Simulation summary

| formula | space group | system | functional | remark | computed energy band gap [eV] | measured |
|---|---|---|---|---|---|---|
| V3IrGeSi3 | R3, No. 146 | - | hybrid DFT (HSE06) | - | 0.00 | - |
| HfPtGa | P63/mmc | - | r2SCAN+SOC | - | 0.00 | - |
| SbP2O7 | Pna21 | - | DFT (r2SCAN) | - | 3.06 | - |
| Sn3AsTe2 | I4/mmm, No. 139 | - | DFT-PBEsol | - | 0.00 | - |
| Mn2CoGaC | P4/mmm, No. 123 | - | DFT (r2SCAN) | - | 0.00 | - |
| Gd3MoO7 | Pnma | - | hybrid DFT (HSE06) | - | 1.47 | - |
| Ni9In2Sb | P-3m1, No. 164 | - | HSEsol | - | 0.00 | - |
| Zn2SnSe4 | I-4, No. 82 | at 1.5 GPa | hybrid DFT (HSE06) | - | 1.80 | - |
| SnSeS | Pc, No. 7 | 2 + 2 superlattice | GW (G0W0 from HSE06) | doubtful: the k-mesh, or the interpolation on it, may be too coarse | 3.20 | SnSeS (alloy, P-3m1): band gap 1.59 eV (nanostructure, diffuse reflectance) |
| CsTlCaO3 | Cmcm, No. 63 | - | DD-r2SCANH with spin-orbit coupling | - | 4.42 | - |
| Pb2ScSbO6 | Imm2, No. 44 | - | hybrid DFT (HSE06) | - | 3.99 | - |
| RuAgPtNiAl4 | Pmmm | - | hybrid DFT (HSE06) | - | 0.00 | - |